DFT results

Cr2Tl intermetallic in #139 | PBEsol | formation energy: 0.56 eV per atom
3C-SiC in F-43m, C on Si's site next to O on C's site | r2SCAN | transition level above valence band (+2/+1): 0.88 eV
K2Cu3As4O12 in #12 | HSE06 | computed least direct gap: 3.68 eV
scandium iron germanide ScFeGe in #139 | r2SCAN | bulk modulus: 105 GPa
diamond-cubic Ge in Fd-3m, As on Ge's site next to P on Ge's site | HSE06 | binding energy (positive if they attract) (As_Ge(+1) + P_Ge(+1) → As_Ge–P_Ge(+2)): -0.61 eV | binding energy (positive if they attract) (As_Ge(+1) + P_Ge(+1) + e⁻ → As_Ge–P_Ge(+1)): -0.11 eV | binding energy (positive if they attract) (As_Ge(+1) + P_Ge(+1) + 2 e⁻ → As_Ge–P_Ge(0)): 0.29 eV
sodium silver tantalum sulfide NaAg2TaS4 in #121 | r2SCAN+rVV10 | mean Bader charge (Na): 0.87 e | mean Bader charge (Ag): 0.46 e | mean Bader charge (Ta): 2.09 e | mean Bader charge (S): -0.97 e
Pb2HgSeTe2 in #1 | r2SCAN+rVV10 (remark: doubtful: it includes the strain energy of another functional's geometry) | formation energy: -0.37 eV per atom
ZrTaNb2 intermetallic in #225 | r2SCAN | mean Bader basin volume (Zr): 15.7 Å³ | mean Bader basin volume (Ta): 21.3 Å³ | mean Bader basin volume (Nb): 19.6 Å³
CaY2Pt2 in P4/mbm | r2SCAN | mean Bader charge (Ca): 1.11 e | mean Bader charge (Y): 1.64 e | mean Bader charge (Pt): -2.20 e
ordered AgGaTe0.5S1.5 in #5 | r2SCAN | band centre from the valence band top (filled shells, Te 5s): -10.88 eV | electrons per atom (filled shells, Te 5p): 4.4 | band centre from the valence band top (filled shells, Te 5p): -2.23 eV | electrons per atom (filled shells, S 3p): 4.7 | band centre from the valence band top (filled shells, S 3p): -3.24 eV
BaFe2Al9 intermetallic in #191 | r2SCAN | highest mode slope: 8.3 cm-1/GPa | highest mode Gruneisen parameter: 1.43 | least Gruneisen parameter of modes from 50 cm-1: 1.0 | bulk modulus: 79 GPa; vs measured: bulk modulus 75 GPa (295 K, synchrotron powder XRD to 7 GPa)
vanadium ruthenium germanide V2RuGe in #11 | r2SCAN | absorption of a small sphere in water (400 to 700 nm): 9.2 μm²/μm³ | absorption of a small sphere in water (700 to 1350 nm): 3.3 μm²/μm³